DFT results

## orthorhombic NiSi in Pnma
revPBE results
formation energy per atom: -0.5 eV/atom
expt.: formation enthalpy = -89.6 kJ/mol (298 K)

## Cr0.75Mo0.25P4 in C2/c, random-alloy phase
DFT-r2SCAN results
mean absolute spin magnetic moment within Cr atomic spheres: 1.34 μ_B
mean absolute spin magnetic moment within Mo atomic spheres: 0.21 μ_B

## Hf2CoN2 in I4/mmm
DFT-r2SCAN results
remark: metallic, and in good metals electrons carry most of the heat
B/G: 1.52
compressional wave velocity: 6.18 km/s
S-wave velocity VS: 3.66 km/s
average sound speed v_avg: 4.05 km/s
Debye temperature θD: 532 K
κL,min: 1.5 W/(m·K)

## Mo4Ta in I4/mmm
DFT-r2SCAN results
electronic DOS in a window of about ±0.4 eV centered on the Fermi energy: 0.461 states/eV per atom

## Zr4O5N2 in P1
DFT-HSE06 results
calculated Eg^dir: 3.54 eV

## CdBa2Te2F2 in P-4m2
HLE17 results
calculated bandgap energy: 2.3 eV

## cubic SrF2
DFT-r2SCAN results
volume: 16 Å³ per atom
expt.: volume = 16.26 Å³/atom (diffraction)

## CaS(100) covered by Ti3AlC2(0001)
r2SCAN+rVV10 results
remark: this method failed a lab check: work of separation
work of separation: 1.30 J m⁻²

## BaS2F10 in C2/c
DFT-HSE06 results
calculated Eg^dir: 6.39 eV
calculated band gap including spin-orbit coupling: 6.39 eV

## BiIn in P4/nmm
r2SCAN+rVV10 results
ε2 at 3 eV excluding the intraband (Drude) term: 15
ε2 at 5 eV excluding the intraband (Drude) term: 5.6

## W2NbB4 in Immm
DFT-r2SCAN results
stiffness coefficient c44: 254 GPa
stiffness coefficient c55: 238 GPa
stiffness coefficient c66: 264 GPa

## ZrMn2Ba3O9 in P63/mmc, at 300 K
r2SCAN+U results
κL along a in a single 100 nm grain: 3.8 W/(m·K)
single-grain lattice thermal conductivity κl (b axis, 100 nm grain): 3.8 W/(m·K)
grain-interior phonon thermal conductivity parallel to c at 100 nm grain size: 4.0 W/(m·K)

## MnCuLiGeO4 in I-4
r2SCAN+U results
volume: 12 Å³ per atom

## Sc2GaP in Cmcm
DFT-r2SCAN results
⟨q_Bader⟩(Sc): 1.61 e
⟨q_Bader⟩(Ga): -1.36 e
⟨q_Bader⟩(P): -1.86 e

## MgLu2Ge2 in P4/mbm, free holes
r2SCAN + spin-orbit coupling results
remark: The undoped crystal's own electrons and holes change the coefficient by 10 μV/K or more up to 10²¹ per cm³ at 300 K, up to 10²¹ at 600 K and up to 10²¹ at 900 K, and the second set's often at heavier doping and lower temperature too. Those values hang on the overlap, and on giving electrons and holes the same relaxation time. r2SCAN can close a real gap. HSE06 gives these bands no gap
peak relaxation-time-normalized power factor at 300 K: 0.14 ×10¹⁰ W/(m K² s)
peak relaxation-time-normalized power factor at 600 K: 0.41 ×10¹⁰ W/(m K² s)
peak relaxation-time-normalized power factor at 900 K: 0.79 ×10¹⁰ W/(m K² s)

## GaZn3Cu(010) in Cmcm, 17.2 Å film
DFT-HSE06 results
electronic DOS in a window of about ±0.2 eV centered on the Fermi energy: 0.222 states/eV per atom